DFT results

Crystal; Space group; Case; Functional; V/N [Å^3/atom]; lab value
In4Se5S; I-4m2; -; r2SCAN+rVV10; 26.9; -
Sc3Ir5Si2; P4/mbm; -; r2SCAN; 15.7; -
Ba2LaPdO6; Fm-3m; -; r2SCAN; 15.7; -
BeS; P42/mnm; -; r2SCAN; 15.1; -
Bi2BeO4; Fddd; -; B3LYP; 14.1; -
Cs2HPO4·2H2O; P21/c; -; r2SCAN; 13.6; volume 13.44 Å³/atom (100 K, diffraction)
MgZnSeTe; R3m; -; WC; 27.3; -
Ti2Se; P63/mmc; (0001) in-plane biaxial strain of -3.6%; OFR2; 16.4; unstrained Ti2Se (Pnnm): volume 16.46 Å³/atom (diffraction)
A15 V3Sn; -; -; PBE+D3; 14.7; volume 15.35 Å³/atom (diffraction)
MnNi3S4; P-43m; -; vdW-DF-C09; 16.3; -
BaCaCu2As2; P-3m1; -; r2SCAN; 22.3; -
PtSnTe; Pbca; -; r2SCAN+rVV10; 23.5; -